Calculated properties

Compound	Symmetry	Case	Functional	Remark	Result	measured
Zr6NbAu5	Cmmm	-	r²SCAN	-	CIE 1976 lightness 78; a* (CIELAB colour) 2; CIE 1976 b* coordinate 7; C* value in CIELAB color space 7	-
Sc₆CO₅	No. 12	-	r²SCAN	-	absorption cross section per unit volume of a small sphere in water from 400 to 700 nm 62 μm²/μm³; absorption cross section per unit volume of a small sphere in water from 700 to 1350 nm 3.2 μm²/μm³	-
melt-quenched amorphous Ta₀.₅₅Hf₀.₂₇Zr₀.₁Nb₀.₀₈O₂.₃₁	-	-	r2SCAN+rVV10	a learned potential made the glass	ion-clamped dielectric constant 4.31; relative permittivity εr (static) 18.6	-
C6H8O4	P1	at 4 GPa	TASK	doubtful: the cell's symmetry or starting geometry may have kept it from a lower structure	electron effective mass m* 2.63 m0	-
BaMnNi₃ZnGaGeAs	No. 129	-	r²SCAN	-	formation energy from the elements -0.50 eV/atom	-
Ni2Si	P4/nmm	-	PBEsol	-	basal-plane ρe-ph at 300 K 17.29 micro-ohm cm; phonon contribution to the c-axis resistivity at 300 K 22.98 micro-ohm cm; EPC constant λ 0.166; electron mean free path at 300 K 15.23 nm	Ni2Si (orthorhombic, Pnma): resistivity 25 μΩ cm (approximate)
sodium tetrasulfide	No. 122	arsenic substitutional on sulfur, site 16e at 0.12 0.65 0.65	r2SCAN with HSE06 band edges	-	free-to-bound emission linewidth at 300 K (hole capture in charge state -1) 0.42 eV	-
anatase (titanium dioxide)	-	yttrium substitutional on titanium next to an yttrium substitutional on titanium	HSE06	the host may rearrange around Y_Ti–Y_Ti(+1); the host may rearrange around Y_Ti(+1)	association energy for (Y_Ti-Y_Ti)⁺¹ from Y_Ti⁰ + Y_Ti⁺¹ (positive means attraction) 0.24 eV	-
vanadium dioxide(M1)	-	-	r²SCAN	-	volume per atom 9.7 Å³ per atom	volume 9.84 Å³/atom (diffraction)
Zr-Ag compound Zr₄Ag	No. 139	-	PBEsol	-	density of electronic states g(E) within roughly 0.2 eV on either side of the Fermi level 0.856 states/eV per atom; orientationally averaged unscreened plasma frequency 3.395 eV; free-carrier plasma energy in the ab plane 3.549 eV; Drude ħω_p (c-axis component) 3.062 eV; orientation-averaged ρλ product 16.33 10⁻¹⁶ Ω m²; in-plane ρλ product 14.41 10⁻¹⁶ Ω m²	-
Si2Se	Cmcm	at 300 K	r2SCAN+rVV10	-	ω at 50% κph accumulation (100 nm grains) 110 cm^-1; ω at 90% κph accumulation (100 nm grains) 235 cm^-1	-
bismuth scandium chromium oxide (Bi₂ScCrO₆)	No. 14	-	r2SCAN+U shifted to the HSE06 gap	-	static index of refraction (electronic only) 2.45; electronic contribution to the dielectric constant 6.01; index of refraction at 589 nm 2.55; long-wavelength Δn 0.035; Δn at 589 nm 0.038; Abbe number (νd) 19	-
indium gallium aluminum phosphide (In₄GaAl₃P₈)	No. 119	-	PET-MAD-S 1.6+D3(BJ) (machine-learned potential)	-	lowest zone-center optical phonon frequency (negative if imaginary) 54.90 cm^-1; directionally averaged lattice thermal conductivity κL at 300 K 28.42 W/m·K; lattice thermal conductivity perpendicular to the c axis at 300 K 29.54 W/m·K; c-axis κ_lat at 300 K 26.18 W/m·K; directionally averaged lattice thermal conductivity at 300 K without isotope scattering 28.59 W/m·K	-
Ca3H5Br	Cmcm	-	r²SCAN	-	energy above the ground-state hull 21 meV atom⁻¹; E_coh 3.08 eV/atom; density 2.68 g/cm³	-
rubidium plutonium oxide (Rb₅Pu₃O₁₂)	No. 189	-	r2SCAN+U	-	avg. Bader charge (Rb) 0.87 e; avg. Bader charge (Pu) 2.67 e; avg. Bader charge (O) -1.03 e	-
titanium cobalt phosphide (TiCoP)	No. 62	-	r2SCAN + spin-orbit coupling	The undoped crystal's own electrons and holes change the coefficient by 10 μV/K or more up to 10²¹ per cm³ at 300 K, up to 10²¹ at 600 K and up to 10²¹ at 900 K, and the second set's often at heavier doping and lower temperature too. Those values, of which some even have their sign reversed, hang on the overlap, and on giving electrons and holes the same relaxation time. r2SCAN can close a real gap. HSE06 gives these bands no gap	intrinsic conductivity normalised by the relaxation time τ at 300 K 22 ×10¹⁸ per Ω m s; intrinsic conductivity normalised by the relaxation time τ at 600 K 30 ×10¹⁸ per Ω m s; intrinsic conductivity normalised by the relaxation time τ at 900 K 37 ×10¹⁸ per Ω m s	-
P6/mmm MgB₂(101̄0)/Fm3̄m ThO₂(111) interface, fit 2	-	-	r2SCAN+rVV10	-	shortest interatomic distance across the interface 1.50 Å; interface dipole (ID) 1.85 eV	-
rubidium silver manganese chloride (RbAg₂MnCl₆)	No. 2	-	r2SCAN+U+rVV10	-	density-of-states mass of conduction electrons 15 m0; CB effective density of states at 300 K 1.4e+21 per cm³; energy separation to the next conduction band of the same spin 3.62 eV; hole effective mass mh* 5.6 m0; hole DOS effective mass 6.8 m0; valence band effective density of states Nv at 300 K 4.5e+20 per cm³	-
HfTaSb	I4/mmm	-	r²SCAN	-	antimony 5p occupation number per atom 3.6; barycentre of the filled part of the Sb 5p band referenced to the Fermi energy -4.40 eV	-
palladium nickel germanide (PdNi₂Ge₄)	No. 166	+1.5% biaxial strain in the (0001) plane	AM05	-	density of electronic states g(E) within roughly 0.2 eV on either side of the Fermi level 0.349 states/eV per atom	-
monoclinic cobalt metavanadate	-	at 600 K	r2SCAN+U	-	median heat-carrier speed in the most thermally conductive direction 3.2 km/s; median phonon lifetime (heat-carrying modes, κ_max direction) 0.37 ps	-
potassium thallium aluminum oxide (K₂TlAlO₄)	No. 82	-	r²SCAN	-	electron effective mass m* 0.55 m0	-
La13Zn2	P-1	-	r²SCAN	-	modulus of rigidity 14.5 GPa; elastic modulus 36.3 GPa; Poisson ratio 0.25; density 6.15 g/cm³; bulk modulus B 24.1 GPa; elastic anisotropy index Aᵁ 0.84	-
C₁₄H₁₂CdN₆O₂S₂	No. 14	-	r2SCAN+rVV10 shifted to the HSE06 gap	-	static index of refraction (electronic only) 1.83; electronic contribution to the dielectric constant 3.36; index of refraction at 589 nm 1.89; long-wavelength Δn 0.302; Δn at 589 nm 0.330; Abbe number (νd) 21	-